Computed values

r²SCAN+rVV10 run on BiSr2Te in Cmcm, no. 63 finished: ΔEf = -1.4 eV per atom
HSE06 run on CoP2F12 in P-1, no. 2 finished: magnitude of the largest Co magnetic moment within atomic spheres = 2.68 μB
r2SCAN run on SnIrY(1 0 0) in Pnma, no. 62, Y-terminated, with Sn beneath finished: Δz of surface Y (positive away from the slab center) = -0.31 Å
r2SCAN run on AlGaSb2(110) covered by AuPb2 finished: interfacial energy = 0.47 J/m²
vdW-DF-cx run on trigonal Bi2Mg3 finished: orientation-averaged shear modulus G = 16.6 GPa, aggregate Young's modulus = 43.6 GPa, Poisson's ratio (polycrystalline average) = 0.314, elastic stiffness constant C11 = 63.6 GPa, elastic stiffness constant C12 = 33.9 GPa, elastic stiffness constant C13 = 21.7 GPa [experiment: shear modulus = 13.4 GPa (resonant ultrasound spectroscopy), Young's modulus = 36 GPa (by resonant ultrasound spectroscopy)]
r2SCAN run on AuGeP in C2, no. 5 (remark: signs depend on the cell's orientation) finished: e14 component of the piezoelectric stress tensor = -0.08 C m⁻², e16 component of the piezoelectric stress tensor = 0.11 C m⁻², e21 component of the piezoelectric stress tensor = 0.06 C m⁻², e22 component of the piezoelectric stress tensor = -0.11 C m⁻², e23 component of the piezoelectric stress tensor = 0.16 C m⁻², e25 component of the piezoelectric stress tensor = -0.12 C m⁻²
r²SCAN+rVV10 with HSE06 band edges run on Ba3Sb2S7 in C2/c, no. 15, nitrogen-for-sulfur substitution (N_{S}), 8f site at (0.05, 0.25, 0.18) finished: no. of unpaired e⁻ (charge +1) = 0.00, no. of unpaired e⁻ (charge 0) = 1, no. of unpaired e⁻ (charge -1) = 0.00
MACE-MPA-0 (machine-learned potential) run on SnHfO4 in C2/c, no. 15 finished: V/N = 12 Å3/atom
r2SCAN run on Mo2BaK2O8 in R-3m, no. 166, uniaxially strained by +2% along [1-100] finished: V/N = 17 Å3/atom
WC run on Ba2HfS4 in I4/mmm finished: calculated direct gap Eg,dir = 0.782 eV
r2SCAN run on SnAl2Pd5Ca2 in P4/mbm, no. 127 finished: DOS at the Fermi level (SOC included) = 0.42 per eV per atom
r2SCAN run on NbInS2 in P-6m2, no. 187 finished: volumetric mass density = 5.41 g cm⁻³, signed distance to the hull of all other phases (positive above) = -17 meV atom⁻¹, density of states at the Fermi energy = 0.38 per eV per atom
r2SCAN run on fluorite-type CaF2 in Fm-3m, no. 225, calcium-vacancy-assisted migration of calcium-site sodium, -3 charge state (remark: The guest and the vacancy have formal charges of one sign, so they may repel, and be kept together only by the definition) finished: migration barrier in all three dimensions = 1.95 eV, energy of the highest saddle point for an impurity jump = 1.44 eV
MACE-MPA-0 (machine-learned potential) run on NiMn7N2 in P4/mmm, no. 123 finished: Hill-averaged shear modulus GH = 103.8 GPa, E_Hill = 251.6 GPa, elastic stiffness constant C11 = 305.9 GPa, elastic stiffness constant C12 = 70.61 GPa, elastic stiffness constant C13 = 65.61 GPa, elastic stiffness constant C33 = 295.1 GPa
r2SCAN run on BiNbO4 in P-1, (001) surface finished: surface ionisation energy = 7.0 eV
r²SCAN+rVV10 run on NaCl-type BaSe(2 1 0), terminated by half a layer of BaSe, with BaSe beneath, from the bulk band edges finished: surface ionisation energy = 4.6 eV [experiment: BaSe (cubic, Fm-3m): surface ionisation energy = 4.7 eV (298 K, photoelectric threshold)]